Simulation summary

Q: What does DFT-r2SCAN give for BaZnZr2N4 in Cmcm?
A: The average volume per atom is 13.9 Å^3/atom.

Task: estimate the DFT-r2SCAN result for CuGa2O4 in I41/amd.
Answer: energy above the ground-state hull 73 meV atom⁻¹, atomisation energy per atom 4.63 eV per atom and mass density 6.21 g/cm^3
As measured, CuGa2O4 (spinel, Fd-3m) has a density of 6.17 g/cm³ (X-ray density).

Q: What does DFT-r2SCAN give for AcTcO4Br in C2/m?
A: The first-neighbor distance r(Tc–O) is 1.72 Å, the first-neighbor distance r(Ac–O) is 2.53 Å and the first-neighbor distance r(Ac–Br) is 3.12 Å.

Q: What does DFT-PBEsol give for HfCuSi2 in P4/nmm (-2.4% biaxial strain in the (001) plane) (remark: without LO-TO splitting)?
A: The top zone-centre optical mode is 378 cm-1.

Task: estimate the DFT-r2SCAN result for Sr5CaAg2 in Immm.
Answer: average volume per atom 43.2 Å^3/atom

Task: estimate the DFT-r2SCAN result for Ga4As3N in P-43m.
Answer: interband imaginary permittivity ε″ at 0.5 eV 4.2, interband imaginary permittivity ε″ at 0.75 eV 3.1, interband imaginary permittivity ε″ at 1 eV 2.6, interband imaginary permittivity ε″ at 1.25 eV 2.6, interband imaginary permittivity ε″ at 1.5 eV 2.9 and interband imaginary permittivity ε″ at 2 eV 2.8

Q: What does DFT-PBEsol give for Au8Zn2Mg in C2/m (using the Au8Zn2Ga cell parameters)?
A: The DOS within ~0.4 eV of EF is 0.260 states/eV per atom.

Task: estimate the DFT-PBEsol result for chalcopyrite lithium indium telluride in I-42d.
Answer: lattice parameter a 6.419 Å and cell parameter along the c axis 12.582 Å
When it is measured, a = 6.419, c = 12.486 Å (tetragonal).

Task: estimate the r²SCAN+U+rVV10 result for Cu3(SeO3)2F2 in C2/m.
Answer: formation energy -1.05 eV per atom

Q: What does DFT-r2SCAN give for SrTiNb2N5 in P2_1/m?
A: The mass density is 5.28 g/cm^3, the energy relative to the most stable decomposition products is 21 meV atom⁻¹, the atomisation energy per atom is 6.15 eV per atom and the electronic density of states at the Fermi level N(EF) is 0.15 per eV per atom.

Q: What does PBEsol+D3(BJ) give for B1 rubidium fluoride (+2% uniaxial deformation along [001])?
A: The lowest optical-branch frequency at the BZ center (negative for an imaginary mode) is 137.0 cm-1, the ε∞ (isotropic average) is 2.170, the directionally averaged long-wavelength refractive index is 1.473 and the refractive index difference ne − no is -0.004.
In the lab, unstrained RbF (NaCl type, Fm-3m) shows an electronic permittivity of 1.9 (infrared reflectivity oscillator fit). In the lab, unstrained RbF (cubic, Fm-3m) shows a refractive index of 1.396 (at 589 nm).

Q: What does N12 give for MgLaCu2P2 in P-3m1 (remark: doubtful: it relaxed to a cell whose proportions differ from the given one's by over 8%)?
A: The lowest optical-branch frequency at the BZ center (negative for an imaginary mode) is 99.17 cm-1.

Task: estimate the r²SCAN+rVV10 result for C4H4Cl6Ga2N2 in P2_1/c.
Answer: electric field gradient Vzz at Ga 6.27 ×10²¹ V/m², asymmetry parameter of the electric field gradient at Ga 0.33, magnitude of the Ga quadrupole coupling constant 25.9 MHz, highest Ga NQR frequency 13.2 MHz, electric field gradient Vzz at N -5.78 ×10²¹ V/m² and asymmetry parameter of the electric field gradient at N 0.37

Task: estimate the r²SCAN+rVV10 result for Ta3SBr4Cl3 in P3m1.
Answer: average Ta Bader charge 1.67 e, average S Bader charge -0.89 e, average Br Bader charge -0.58 e and average Cl Bader charge -0.60 e

Task: estimate the DFT-r2SCAN result for NbNi15Cu4 in P4/mmm.
Answer: calculated energy band gap 0.00 eV

Task: estimate the PBEsol+U result for CsAgF3 in I4/mcm (remark: without LO-TO splitting).
Answer: top zone-centre optical mode 426 cm-1
Measurements on it find a highest zone-centre phonon of 477 cm⁻¹ (tetragonal distorted perovskite, powder, 300 K, Raman).

Q: What does DFT-r2SCAN give for NaAgPuS3 in P2_1/m?
A: The calculated energy band gap is 0.35 eV.

Task: estimate the r²SCAN+rVV10 result for a film of hexagonal Zr2N2S(0001) on orthorhombic BaCO3(001).
Answer: ideal work of separation 0.45 J/m^2, shortest film–substrate distance 2.05 Å and interfacial dipole 2.12 eV

Task: estimate the r²SCAN+rVV10 result for KAg2Zn2Cl7 in R32.
Answer: first-neighbor distance r(Zn–Cl) 2.25 Å, first-neighbor distance r(Ag–Cl) 2.49 Å and first-neighbor distance r(K–Cl) 3.06 Å

Q: What does DFT-HSE06 give for PtV5Te12 in Cm?
A: The calculated energy band gap is 0.00 eV.

Q: What does r²SCAN+SOC give for holes in CaTa4O11 in P6322?
A: The maximum S²σ/τ at room temperature is 7.4 ×10¹⁰ W/(m K² s) and the maximum S²σ/τ at 900 K is 20 ×10¹⁰ W/(m K² s).

Q: What does r²SCAN+rVV10 give for a (101)-oriented Be2SbI surface in I-42d?
A: The γ_surf is 0.50 J/m^2.

Task: estimate the DFT-PBEsol result for CsLiZnO2 in P3m1.
Answer: average volume per atom 14.5 Å^3/atom

Task: estimate the r²SCAN+rVV10 result for a film of cubic LaRh2(110) on orthorhombic CaZrO3(100).
Answer: shortest film–substrate distance 2.19 Å and interfacial dipole 0.72 eV

Task: estimate the r²SCAN+rVV10 result for a film of orthorhombic NiSi(001) on cubic HfRu(100).
Answer: ideal work of separation 4.40 J/m^2, shortest film–substrate distance 2.32 Å and contact potential difference Φ(film) − Φ(substrate) 0.591 eV

Q: What does DFT-PBEsol give for MoTa3Nb2C3 in P3m1?
A: The formation energy is -0.55 eV per atom.

Q: What does r²SCAN+U give for RbNiRhF6 in P312?
A: The density of states effective mass for electrons is 24 m₀, the Nc at room temperature is 2.9e+21 cm⁻³, the energy difference from the first conduction band to the next with the same spin is 0.01 eV, the energy separation to the opposite-spin conduction band minimum is 0.00 eV, the hole DOS mass mdh is 39 m₀ and the effective density of states in the valence band at room temperature is 6.1e+21 cm⁻³.

Q: What does r²SCAN+U give for Mo4O11 in Pmc2_1?
A: The bulk modulus is 109 GPa.

Task: estimate the DFT-r2SCAN result for BaAcMnO4 in I4mm.
Answer: Curie temperature (Tc) 362 K, T_MFA 669 K, Weiss temperature θW 669 K and magnon energy bandwidth 171 meV

Q: What does r²SCAN+rVV10 give for a film of hexagonal Os(10-10) on tetragonal NbBO4(100), lattice match 2?
A: The shortest film–substrate distance is 1.95 Å and the interfacial dipole is -0.333 eV.

Q: What does r²SCAN, for the best-conducting or the mean polarisation give for Pa2Co6B in Fm-3m (remark: above a zero of ε1 at 0.41 eV that is too damped to count)?
A: The lowest plasmon energy for the most conductive or the average polarisation is 14.62 eV.

Task: estimate the DFT-r2SCAN result for TiCo3Zn2 in Cmmm.
Answer: bulk modulus B0 147 GPa